Computed values

Task: estimate the r2SCAN+rVV10 result for triclinic AgCl₄OOs (P1̄, No. 2).
Answer: field gradient Vzz (Ag) -3.56 ×10²¹ V/m², field gradient Vzz (O) 1.71 ×10²¹ V/m², field gradient's asymmetry (O) 0.20, quadrupole coupling size (O) 1.06 MHz and highest NQR line (O) 0.314 MHz

Task: estimate the r2SCAN+U result for trigonal CoF₆MgZn (P3̄1c, No. 163) (remark: without LO-TO splitting).
Answer: top optical phonon 521 cm-1

Q: What does DD-RSH-CAM give for a sulfur vacancy (V_S) in monoclinic ordered Zr₀.₅Ti₀.₅S₂ (C2/m, No. 12) (atomic position 4i: 0.12, 0, 0.77) (remark: further charges may be stable)?
A: The transition level above valence band (+2/+1) is 0.81 eV and the transition level below conduction band (+2/+1) is 0.39 eV.

Q: What does r2SCAN+rVV10 give for monoclinic ordered Cd₀.₅Zn₀.₅Te (Cm, No. 8) (300 K)?
A: The lattice thermal conductivity (a) is 4.2 W/(m K), the lattice thermal conductivity (b) is 4.3 W/(m K) and the lattice thermal conductivity (c) is 4.0 W/(m K).
Experimentally, Cd0.5Zn0.5Te (alloy, F-43m) has a thermal conductivity of 2.473 W/(m K) (295 K, photopyroelectric diffusivity and effusivity).